Simulation summary

r2SCAN meta-GGA predicts that ScMgAu4 [C2/m] has a modulus of elasticity in shear of 36.7 GPa, a modulus of elasticity in tension of 99.6 GPa, a lateral contraction ratio ν of 0.36, a crystallographic density D_x of 13.2 g/cm^3, a bulk modulus under hydrostatic loading of 114 GPa and a universal elastic anisotropy index of 2.1.
In experiments on Cs2CO3 (P21/c), the volume is 21.21 Å³/atom (diffraction). r2SCAN meta-GGA gives Cs2CO3 [Pnma] a volume per atom of 21.9 Å3/atom.
DFT (PBEsol) predicts that Sn3Sb4 [P-43m] (at 2 GPa) has a DOS within ~0.2 eV of E_F of 0.194 states/eV per atom.
r2SCAN+U gives CrMg2O6Ta [P2_1/m] a convex hull distance ΔE_hull of 101 meV atom⁻¹, a crystallographic density D_x of 6.15 g/cm^3 and a formation enthalpy with spin-orbit coupling of -2.895 eV atom⁻¹.
r2SCAN meta-GGA predicts that CoHf3Te2Ti3 [P-62m] has a mean Bader effective charge Q_B of Hf of 0.97 e, a mean Bader effective charge Q_B of Ti of 0.90 e, a mean Bader effective charge Q_B of Co of -2.24 e and a mean Bader effective charge Q_B of Te of -1.68 e.
r2SCAN meta-GGA predicts that HfO3Zn [Pca2_1] has a crystallographic density D_x of 8.53 g/cm^3, a signed distance to the hull of all other phases (positive above) of 30 meV atom⁻¹ and a cohesive energy (E_coh) of 6.18 eV atom⁻¹.
DFT (PBEsol) gives BeMgMn2Te4 [Cm] (+4.5% [010] uniaxial strain) a cell parameter a of 7.178 Å, a lattice parameter b of 4.473 Å, a c of 14.49 Å, a crystallographic density D_x of 4.756 g/cm^3, a ⟨d_NN⟩ of 2.588 Å and a d_min(Mg–first shell) of 2.730 Å.
r2SCAN meta-GGA predicts that SrPtSi2 [R-3m] has a real relative permittivity (n² − k²) at 633 nm of -0.41 and an imaginary part of the dielectric constant at a wavelength of 633 nm of 9.6.
r2SCAN meta-GGA predicts that Mg2ZrAg3 [P4/mmm] has an absolute value of eQV_zz/h at the zirconium nucleus of 7.73 MHz and a max. NQR freq. (Zr) of 2.32 MHz.
DFT-LDA gives Ni4PdSc [F-43m] (+1.5% [110] uniaxial strain) a DOS within ~0.2 eV of E_F of 1.187 states/eV per atom, an E_strain of 2.134 meV atom⁻¹ and a σ (uniaxial, tension positive) of 3.678 GPa.
r2SCAN meta-GGA predicts that K2Ag [P6/mmm] has a Fermi-level DOS projected onto Ag 4d orbitals (per eV per Ag atom) of 0.008.
r2SCAN meta-GGA gives AgMgPt2 [P4/mmm] a g(E_F) of 0.38 per eV per atom.